Calculated properties

When tetragonal ordered AlAs0.5P0.5 in No. 122 (for T = 300 K) is calculated with r²SCAN, the phononic part of the thermal conductivity is 46 W/m·K, the lattice thermal conductivity κ_pure of isotopically pure material is 46 W/m·K, the κ_lat (grain size 100 nm) is 14 W/m·K, the lattice component of thermal diffusivity is 28 mm²/s, the ρc_v is 1.63 MJ/(m³ K) and the heat-capacity-weighted relative anharmonic linewidth (% of phonon frequency) is 0.36.
When β-VO(PO4) in No. 62 (for T = 300 K) is calculated with r²SCAN, the phononic part of the thermal conductivity for heat flow along the crystallographic a axis is 3.2 W/m·K, the b-axis lattice thermal conductivity is 9.3 W/m·K and the lattice thermal conductivity along the c axis is 3.6 W/m·K.
When ZnZrNb2O8 in P2 (at 600 K) is calculated with r²SCAN, the phononic part of the thermal conductivity for heat flow along the crystallographic a axis is 2.2 W/m·K, the b-axis lattice thermal conductivity is 1.5 W/m·K and the lattice thermal conductivity along the c axis is 2.7 W/m·K.
We ran r²SCAN on SrGaH5 in Pnma (at 300 K) and found that its phononic part of the thermal conductivity for heat flow along the crystallographic a axis is 1.5 W/m·K.
We ran r2SCAN+rVV10 on rhombohedral KPt2Se3 in No. 166 (for T = 300 K) and found that its phononic part of the thermal conductivity for heat flow along the crystallographic a axis is 4.9 W/m·K, its b-axis lattice thermal conductivity is 4.9 W/m·K and its lattice thermal conductivity along the c axis is 0.98 W/m·K.
We ran r2SCAN+rVV10 on Rb2PdP2 in Cmcm (at 300 K) and found that its phononic part of the thermal conductivity for heat flow along the crystallographic a axis is 0.94 W/m·K, its b-axis lattice thermal conductivity is 0.82 W/m·K and its lattice thermal conductivity along the c axis is 1.7 W/m·K.
When rhombohedral Cs3Ac3ThSe8 in No. 166 (for T = 600 K) is calculated with r2SCAN+rVV10, the phononic part of the thermal conductivity for heat flow along the crystallographic a axis is 0.75 W/m·K, the b-axis lattice thermal conductivity is 0.75 W/m·K and the lattice thermal conductivity along the c axis is 0.45 W/m·K.
When trigonal BaSiTeO6 in No. 163 (for T = 600 K) is calculated with r²SCAN, the phononic part of the thermal conductivity for heat flow along the crystallographic a axis is 5.0 W/m·K, the b-axis lattice thermal conductivity is 5.0 W/m·K and the lattice thermal conductivity along the c axis is 2.4 W/m·K.
When triclinic YPSe2S2 in No. 2 (for T = 600 K) is calculated with r2SCAN+rVV10, the phononic part of the thermal conductivity for heat flow along the crystallographic a axis is 1.5 W/m·K, the b-axis lattice thermal conductivity is 1.2 W/m·K and the lattice thermal conductivity along the c axis is 0.49 W/m·K.
We ran r²SCAN on Ba2Sc2O5 in P4/mmm (at 300 K) and found that its phononic part of the thermal conductivity for heat flow along the crystallographic a axis is 3.4 W/m·K, its b-axis lattice thermal conductivity is 3.4 W/m·K and its lattice thermal conductivity along the c axis is 2.4 W/m·K.
When trigonal SrSnTeO6 in No. 149 (for T = 300 K) is calculated with r²SCAN, the phononic part of the thermal conductivity for heat flow along the crystallographic a axis is 10 W/m·K, the b-axis lattice thermal conductivity is 10 W/m·K and the lattice thermal conductivity along the c axis is 4.4 W/m·K.
We ran r²SCAN on SmCrS3 in Pnma (at 300 K) and found that its phononic part of the thermal conductivity is 4.4 W/m·K, its lattice thermal conductivity κ_pure of isotopically pure material is 4.5 W/m·K, its κ_lat (grain size 100 nm) is 3.1 W/m·K, its lattice component of thermal diffusivity is 2.2 mm²/s, its ρc_v is 1.99 MJ/(m³ K) and its heat-capacity-weighted relative anharmonic linewidth (% of phonon frequency) is 1.2.
When CoAlO3 in R-3 (at 600 K) is calculated with r2SCAN+U, the phononic part of the thermal conductivity is 17 W/m·K, the lattice thermal conductivity κ_pure of isotopically pure material is 17 W/m·K, the κ_lat (grain size 100 nm) is 12 W/m·K, the lattice component of thermal diffusivity is 4.0 mm²/s, the ρc_v is 4.29 MJ/(m³ K) and the heat-capacity-weighted relative anharmonic linewidth (% of phonon frequency) is 1.1.
When tetragonal Ti2Pd2GaBi in No. 122 (for T = 300 K) is calculated with r²SCAN, the phononic part of the thermal conductivity for heat flow along the crystallographic a axis is 8.2 W/m·K, the b-axis lattice thermal conductivity is 8.2 W/m·K and the lattice thermal conductivity along the c axis is 8.0 W/m·K.
When tetragonal TiP2S8 in No. 118 (for T = 300 K) is calculated with r2SCAN+rVV10, the phononic part of the thermal conductivity is 1.4 W/m·K, the lattice thermal conductivity κ_pure of isotopically pure material is 1.5 W/m·K, the κ_lat (grain size 100 nm) is 1.1 W/m·K, the lattice component of thermal diffusivity is 0.99 mm²/s, the ρc_v is 1.45 MJ/(m³ K) and the heat-capacity-weighted relative anharmonic linewidth (% of phonon frequency) is 2.3.
When AgIn5Te8 in P-42m (at 300 K) is calculated with r2SCAN+rVV10, the phononic part of the thermal conductivity for heat flow along the crystallographic a axis is 2.2 W/m·K, the b-axis lattice thermal conductivity is 2.2 W/m·K and the lattice thermal conductivity along the c axis is 1.1 W/m·K. Measurements on AgIn5Te8 (P-42m) find a thermal conductivity of 1.08 W/(m K) (polycrystal, 295 K, laser flash).
We ran r²SCAN on tetragonal EuClF in No. 129 (for T = 300 K) and found that its phononic part of the thermal conductivity is 3.0 W/m·K, its lattice thermal conductivity κ_pure of isotopically pure material is 3.0 W/m·K, its κ_lat (grain size 100 nm) is 2.3 W/m·K, its lattice component of thermal diffusivity is 1.5 mm²/s, its ρc_v is 2.00 MJ/(m³ K) and its heat-capacity-weighted relative anharmonic linewidth (% of phonon frequency) is 2.6.
We ran r2SCAN+rVV10 on tetragonal Sr2SbH in No. 129 (for T = 300 K) and found that its phononic part of the thermal conductivity is 4.2 W/m·K, its lattice thermal conductivity κ_pure of isotopically pure material is 4.3 W/m·K, its κ_lat (grain size 100 nm) is 3.4 W/m·K, its lattice component of thermal diffusivity is 3.4 mm²/s, its ρc_v is 1.25 MJ/(m³ K) and its heat-capacity-weighted relative anharmonic linewidth (% of phonon frequency) is 1.2.
We ran r2SCAN+U on CoGaAlO4 in P4122 (at 600 K) and found that its phononic part of the thermal conductivity is 8.7 W/m·K, its lattice thermal conductivity κ_pure of isotopically pure material is 8.7 W/m·K, its κ_lat (grain size 100 nm) is 5.4 W/m·K, its lattice component of thermal diffusivity is 2.3 mm²/s, its ρc_v is 3.79 MJ/(m³ K) and its heat-capacity-weighted relative anharmonic linewidth (% of phonon frequency) is 2.9.
We ran r2SCAN+U on Mg2Mo3O8 in P63mc (at 600 K) and found that its phononic part of the thermal conductivity is 8.6 W/m·K, its lattice thermal conductivity κ_pure of isotopically pure material is 8.9 W/m·K, its κ_lat (grain size 100 nm) is 5.9 W/m·K, its lattice component of thermal diffusivity is 2.5 mm²/s, its ρc_v is 3.44 MJ/(m³ K) and its heat-capacity-weighted relative anharmonic linewidth (% of phonon frequency) is 2.0.
We ran r²SCAN on orthorhombic CuCrHfS4 in No. 74 (for T = 300 K) and found that its phononic part of the thermal conductivity is 6.8 W/m·K, its lattice thermal conductivity κ_pure of isotopically pure material is 6.8 W/m·K, its κ_lat (grain size 100 nm) is 3.2 W/m·K, its lattice component of thermal diffusivity is 3.4 mm²/s, its ρc_v is 2.00 MJ/(m³ K) and its heat-capacity-weighted relative anharmonic linewidth (% of phonon frequency) is 1.8.
When parsonsite (Pb2UO2(PO4)2) (for T = 300 K) is calculated with r²SCAN, the phononic part of the thermal conductivity for heat flow along the crystallographic a axis is 1.2 W/m·K, the b-axis lattice thermal conductivity is 0.93 W/m·K and the lattice thermal conductivity along the c axis is 0.91 W/m·K.
We ran r2SCAN+rVV10 on monoclinic Ga2TeSe2 in No. 9 (for T = 600 K) and found that its phononic part of the thermal conductivity for heat flow along the crystallographic a axis is 1.3 W/m·K, its b-axis lattice thermal conductivity is 1.0 W/m·K and its lattice thermal conductivity along the c axis is 1.7 W/m·K.
When tetragonal Mg2B24C in No. 118 (for T = 600 K) is calculated with r²SCAN, the phononic part of the thermal conductivity for heat flow along the crystallographic a axis is 4.9 W/m·K, the b-axis lattice thermal conductivity is 4.9 W/m·K and the lattice thermal conductivity along the c axis is 8.2 W/m·K.
When triclinic Cu2Mg7O9 in No. 2 (for T = 600 K) is calculated with r²SCAN, the phononic part of the thermal conductivity is 5.9 W/m·K, the lattice thermal conductivity κ_pure of isotopically pure material is 5.9 W/m·K, the κ_lat (grain size 100 nm) is 4.8 W/m·K, the lattice component of thermal diffusivity is 1.4 mm²/s, the ρc_v is 4.11 MJ/(m³ K) and the heat-capacity-weighted relative anharmonic linewidth (% of phonon frequency) is 3.5.
We ran r2SCAN+rVV10 on orthorhombic Cs2Zn3S4 in No. 72 (for T = 300 K) and found that its phononic part of the thermal conductivity for heat flow along the crystallographic a axis is 2.1 W/m·K, its b-axis lattice thermal conductivity is 2.0 W/m·K and its lattice thermal conductivity along the c axis is 1.4 W/m·K.
When ilmenite-type ZnGeO3 in No. 148 (for T = 600 K) is calculated with r²SCAN, the phononic part of the thermal conductivity is 4.6 W/m·K, the lattice thermal conductivity κ_pure of isotopically pure material is 4.6 W/m·K, the κ_lat (grain size 100 nm) is 3.7 W/m·K, the lattice component of thermal diffusivity is 1.2 mm²/s, the ρc_v is 3.85 MJ/(m³ K) and the heat-capacity-weighted relative anharmonic linewidth (% of phonon frequency) is 4.1.
We ran r²SCAN on olivine-type Mg2SiS4 in Pnma (at 300 K) and found that its phononic part of the thermal conductivity for heat flow along the crystallographic a axis is 3.2 W/m·K, its b-axis lattice thermal conductivity is 4.3 W/m·K and its lattice thermal conductivity along the c axis is 6.5 W/m·K.
When trigonal BaTiIrO6 in No. 149 (for T = 300 K) is calculated with r²SCAN, the phononic part of the thermal conductivity is 3.4 W/m·K, the lattice thermal conductivity κ_pure of isotopically pure material is 3.4 W/m·K, the κ_lat (grain size 100 nm) is 2.6 W/m·K, the lattice component of thermal diffusivity is 1.6 mm²/s, the ρc_v is 2.14 MJ/(m³ K) and the heat-capacity-weighted relative anharmonic linewidth (% of phonon frequency) is 3.0.
We ran r2SCAN+rVV10 on orthorhombic CuVO4 in No. 74 (for T = 300 K) and found that its phononic part of the thermal conductivity for heat flow along the crystallographic a axis is 17 W/m·K, its b-axis lattice thermal conductivity is 7.1 W/m·K and its lattice thermal conductivity along the c axis is 1.4 W/m·K.
When tetragonal ordered Ba0.5Sr0.5Te in No. 123 (for T = 600 K) is calculated with r2SCAN+rVV10, the phononic part of the thermal conductivity for heat flow along the crystallographic a axis is 3.0 W/m·K, the b-axis lattice thermal conductivity is 3.0 W/m·K and the lattice thermal conductivity along the c axis is 2.7 W/m·K.
When orthorhombic Ba2CaWN4 in No. 70 (for T = 300 K) is calculated with r²SCAN, the phononic part of the thermal conductivity for heat flow along the crystallographic a axis is 0.91 W/m·K, the b-axis lattice thermal conductivity is 0.80 W/m·K and the lattice thermal conductivity along the c axis is 0.77 W/m·K.